| Compound | Symmetry | System | Method | Remark | Result | experiment |
|---|---|---|---|---|---|---|
| LaPdScSe3 | P21/m | - | HSE | - | computed E_g^dir 0.33 eV; computed band gap including spin-orbit coupling 0.21 eV; computed minimum vertical band gap in the presence of SOC 0.33 eV | - |
| amorphous In0.47Zn0.27Zr0.16Ga0.1O1.445 | - | - | r2SCAN+rVV10 | a learned potential made the glass | specific heat capacity in the harmonic approximation at 100 K 0.187 kJ/(kg K); specific heat capacity in the harmonic approximation at 150 K 0.272 kJ/(kg K); specific heat capacity in the harmonic approximation at 200 K 0.336 kJ/(kg K); specific heat capacity in the harmonic approximation at 250 K 0.382 kJ/(kg K); specific heat capacity in the harmonic approximation at room temperature 0.414 kJ/(kg K); specific heat capacity in the harmonic approximation at 400 K 0.455 kJ/(kg K) | - |
| ZrTi2Mo18Se24 | P-1 | - | r²SCAN | - | B_0 58 GPa | - |
| Na3Mn2CrTe6 | C2/m | - | r2SCAN+rVV10 | - | ΔH_f -0.72 eV per atom | - |
| PdPt2AsTe | P21/m | same cell size and shape as PdNi2AsTe | r²SCAN | - | avg. NN distance r_NN 2.459 Å; first-shell ⟨d⟩ at the Pt site 2.703 Å | - |
| TiGeO4 | Cmmm | uniaxial strain ε = -0.75% along [001] | HSE | - | computed E_gap 2.90 eV | - |
| PtCu2Au | P4/mmm | - | r²SCAN | - | CIE L* 83; CIE 1976 a* coordinate 1; CIELAB b* (+ yellow, − blue) 6; chroma C* 6 | - |
| LiLaAg2P2 | P-3m1 | - | GGA-PBEsol | - | C44 31.20 GPa; Poisson's ratio (Voigt–Reuss–Hill average) 0.313; longitudinal wave velocity of the polycrystalline aggregate 4.626 km/s; transverse wave speed c_T in a polycrystalline solid 2.413 km/s; θ_D from elastic constants 306.0 K | - |
| NaCaIrH6 | P42/mmc | - | HSE06+BSE | - | refractive index at 589 nm including excitonic effects 2.150 | - |
| beta-Ca2SiO4 | - | - | r²SCAN | - | conduction-band Fröhlich electron–phonon coupling constant 2.62; electron polaron binding energy E_p 170 meV; polaron mass for electrons 0.88 m₀; effective LO phonon energy ħω_LO 63 meV | - |
| BaTeCl6 | C2/m | - | r2SCAN+rVV10 | - | m_e* at 14° from [101] 0.38 m₀; electron effective mass along b 0.60 m₀; electron effective mass along [10−1] 1.1 m₀ | - |
| low quartz (SiO2) | - | S atom occupying an O lattice site neighboring a C atom occupying a Si lattice site (S_O–C_Si) | HSE | C_Si–S_O can rearrange into a lower defect; the host may rearrange around C_Si–S_O(+2) | net spin moment at charge +2 0 Bohr magnetons | - |
| MoAgGa2 | P4/mmm | - | HSE | - | lowest optical-branch frequency at the BZ center (negative for an imaginary mode) 125.5 1/cm | - |
| C20H20N2NiO10 | P-1 | - | r2SCAN+rVV10 | - | EFG V_zz (N) -5.10 ×10²¹ V/m²; N quadrupolar asymmetry parameter η_Q 0.41; N quadrupolar coupling magnitude 2.52 MHz; highest nuclear quadrupole resonance frequency of nitrogen 2.15 MHz; EFG V_zz (Ni) -3.32 ×10²¹ V/m²; Ni quadrupolar asymmetry parameter η_Q 0.17 | - |
| open-framework Si (Si24) | - | - | r²SCAN | - | B_0 84 GPa | bulk modulus 91 GPa (powder, synchrotron X-ray diffraction in a diamond anvil cell) |
| CoFeAl | I4mm | - | AM05+SOC | - | density of states N(E) averaged over approximately E_F ± 0.2 eV 0.642 states/eV per atom; max. atomic spin moment m_s 2.044 Bohr magnetons; maximum absolute site-resolved orbital moment m_orb 0.046 Bohr magnetons | - |
| NaTa3N5 | Cmcm | electrons as charge carriers | HSE06 with spin–orbit coupling | - | thermopower at 600 K for a doping level of 1e+18 cm⁻³ 8 μV/K; thermopower at 600 K for a doping level of 1e+19 cm⁻³ 8 μV/K; thermopower at 600 K for a doping level of 1e+21 cm⁻³ 15 μV/K | - |
| ε-InSe | - | uniaxial strain ε = +1.5% along [11-20] | vdW-DF3-opt2 | - | volume per atom 29.8 A^3/atom | - |
| K2CuP4O12 | Cc | - | r2SCAN+U | - | formation energy relative to the convex hull 0.0 meV atom⁻¹; ρ 2.93 g/cm3 | density 2.91 g/cm³ (single crystal, X-ray diffraction) |
| MnPd14Al | P4/mmm | - | r²SCAN | - | EFG V_zz (Mn) -0.25 ×10²¹ V/m²; Mn quadrupolar asymmetry parameter η_Q 0.00; Mn quadrupolar coupling magnitude 2.00 MHz; highest nuclear quadrupole resonance frequency of manganese 0.601 MHz; EFG V_zz (Al) -0.40 ×10²¹ V/m²; Al quadrupolar asymmetry parameter η_Q 0.00 | - |
| D023 MnPd3 | - | at 600 kelvin | r²SCAN | - | median mean free path of heat-carrying phonons 5.1 nm; median phonon group velocity (heat-carrying modes) 2.3 km/s; τ_median of heat-conducting phonons 2.1 ps | - |
| ErFe3B2 | P6/mmm | - | r²SCAN | - | ΔH_f -0.27 eV per atom | - |
| clinopyroxene NaCrGe2O6 | - | - | r2SCAN+U | - | Ge a-axis RMS displacement at 298 K 0.062 Å; r.m.s. amplitude of vibration of germanium parallel to the b axis at 298 K 0.067 Å; r.m.s. amplitude of thermal vibration of Ge along the c-axis at T = 298 K 0.067 Å; O a-axis RMS displacement at 298 K 0.081 Å; r.m.s. amplitude of vibration of oxygen parallel to the b axis at 298 K 0.091 Å; r.m.s. amplitude of thermal vibration of O along the c-axis at T = 298 K 0.087 Å | - |
| CrWO4 | P21/c | - | r2SCAN+U | - | onset of opposite-spin states below the top of the valence band 1.57 eV; fully spin-polarised energy range at the bottom of the conduction band 0.91 eV | - |